According to r²SCAN, orthorhombic RbBeRhSe3 in Cmcm has a volume of 23.3 Å³ per atom.
At the r²SCAN level, monoclinic Sn2B2O7 in C2/m shows a magnetic moment of 0.00 μB per atom.
At the r²SCAN level, monoclinic RbK2ZnF6 in P21/c shows a formation energy of -2.60 eV per atom.
At the HSE level, Al substituting for Zn (AlZn) in rhombohedral ZnInAsTe in R3m shows a transition level above valence band (+1/0) of 1.01 eV and a transition level below conduction band (+1/0) of 0.00 eV.
According to HSE, the Zn 2p3/2 core level of Ag2ZnSiSe4 in I-4 has a binding energy from the valence band top of 1018.44 eV.
According to r²SCAN, Y4CS in P2/m has a magnetic moment of 0.00 μB per atom.
According to r²SCAN, Y4GaTeS2 in P2/m has an elastic constant (C11) of 128 GPa, an elastic constant (C12) of 45.9 GPa, an elastic constant (C13) of 45.3 GPa, an elastic constant (C22) of 119 GPa, an elastic constant (C23) of 58.8 GPa and an elastic constant (C33) of 120 GPa.
According to r²SCAN, Mg3TaRh4 in Pmmm has a formation energy of -0.63 eV per atom.
At the r2SCAN+U level, triclinic CsPuHBr6 in P1 shows a formation energy of -1.41 eV per atom.
According to r2SCAN+rVV10 shifted to the HSE06 gap, monoclinic RbZnIBr2 in P21/m has an onset of direct absorption at 1 per μm of 4.71 eV, a calculated onset above band gap of 0.03 eV, an onset of direct absorption at 10 per μm of 5.22 eV, a direct absorption at 589 nm of 0.00 per μm and an efficiency of an ideal solar cell 0.5 μm thick by direct absorption of 0.0 %.
At the HSE level, tetragonal zirconium germanate in I41/amd (-0.5% biaxial strain in the (001) plane) shows a calculated smallest direct gap of 6.324 eV.
According to r²SCAN, tetragonal Y5Pd4Ga in P4/mmm has a colour CIELAB (L*) of 76, a colour CIELAB (a*) of -1, a colour CIELAB (b*) of 10 and a colour CIELAB (C*) of 10.
At the GGA-PBEsol level, tetragonal Li2InGaSe4 in I-4 shows a lowest optical phonon at the zone centre (negative if imaginary) of 61.56 cm⁻¹, a mean electronic relative permittivity of 6.035, a long-wavelength refractive index (mean over directions) of 2.457 and a birefringence (extraordinary less ordinary index) of 0.092.
According to GGA-PBEsol, Sc2SiTe in R3m has an elastic constant C13 of 60.33 GPa, an elastic constant C33 of 106.6 GPa, an elastic constant C44 of 51.58 GPa, a Drude plasma energy (mean over directions) of 2.698 eV, a Drude plasma energy (in the basal plane) of 2.498 eV and a Drude plasma energy (along c) of 3.059 eV.
According to EAM (force field), L12 ZrPt3 in Pm-3m (+1.5% biaxial strain in the (001) plane, other dimensions held) has a lowest optical phonon at the zone centre (negative if imaginary) of 63.93 cm⁻¹.
According to HSE, trigonal InRhIrO6 in P-31c has a calculated band gap of 0.00 eV.
At the HSE level, the P-S pair (PGe–SGe) in germanium shows a binding energy (positive if they attract) (Fermi level at the valence band's top) of 0.28 eV, a binding energy (positive if they attract) (Fermi level at mid-gap) of 0.94 eV, a binding energy (positive if they attract) (Fermi level at the conduction band's bottom) of 1.02 eV and a binding energy (positive if they attract) (between neutral defects) of 1.02 eV.
At the HSE level, rhombohedral Zr2AuAl3 in R-3m shows a volume of 17.6 Å³ per atom.
At the r²SCAN level, LaCu2PuO2Te2 in P4mm shows a formation energy of -1.94 eV per atom.
At the r²SCAN level, triclinic Nb2V5Mo4 in P-1 shows a unscreened plasma energy of free electrons of 5.56 eV, a least unscreened plasma energy over polarisations of 4.97 eV, a lowest plasmon of 10.92 eV, a plasmonic quality −ε1/ε2 at 633 nm of 0.12, a sunlight absorbed by an opaque piece of 33 % and a daylight through a 10 nm film of 15 %.
According to r2SCAN with spin–orbit coupling, electrons in wurtzite CdSe in P63mc has a highest power factor over relaxation time (300 K) of 1.2 ×10¹⁰ W/(m K² s), a highest power factor over relaxation time (600 K) of 3.4 ×10¹⁰ W/(m K² s) and a highest power factor over relaxation time (900 K) of 6.2 ×10¹⁰ W/(m K² s).
At the r2SCAN+SOC level, SrMg6Au4 in P-6m2 shows a density of states within about 0.4 eV of the Fermi level of 0.410 states/eV per atom.
At the HSE level, chalcopyrite copper aluminum disulfide shows a calculated band gap of 3.16 eV. Measurements on it find a band gap of 3.5 eV (optical absorption and thermoreflectance).
At the r²SCAN level, Nb4WMo in Cmmm shows a bulk modulus of 207 GPa.
At the r²SCAN level, K2Li2ZrTe4 in C222 shows a lowest optical phonon at the zone centre (negative if imaginary) of 32.51 cm⁻¹, a mean electronic relative permittivity of 4.575 and a long-wavelength refractive index (mean over directions) of 2.139.
According to r2SCAN+rVV10, monoclinic C18H12Br2S4 in P21/c has a distance to the next valence band of 0.00 eV.
At the r2SCAN+U level, monoclinic U2Cm3O10 in Cm shows a volume of 13.4 Å³ per atom.
At the r2SCAN with HSE06 band edges level, a Sb interstitial (Sb_i) in kyawthuite (bismuth antimonate) (remark: further charges may be stable) shows an emission width at 300 K (hole capture at charge +2) of 0.51 eV.
At the HISS level, trigonal Mg5HgS2Te4 in P3m1 shows a calculated band gap of 1.84 eV.
At the r2SCAN with spin–orbit coupling level, rhombohedral SrSn2As2 in R-3m (remark: The undoped crystal's own electrons and holes change the coefficient by 10 μV/K or more up to 10¹⁹ per cm³ at 300 K, up to 10²⁰ at 600 K and up to 10²⁰ at 900 K, and the second set's often at heavier doping and lower temperature too. Those values, of which some even have their sign reversed, hang on the gap, and on giving electrons and holes the same relaxation time. r2SCAN usually makes a gap too narrow. HSE06 gives these bands a gap of 0.03 eV) shows a undoped Seebeck coefficient (300 K) of -105 μV/K, a undoped Seebeck coefficient (600 K) of -88 μV/K and a undoped Seebeck coefficient (900 K) of -71 μV/K.
According to r2SCANh, orthorhombic Mg4TiN4 in Cmcm has a volume of 12.1 Å³ per atom.
According to MACE-MPA-0 (machine-learned potential), BaSrAs2O6 in Cm has a formation energy of -2.09 eV per atom.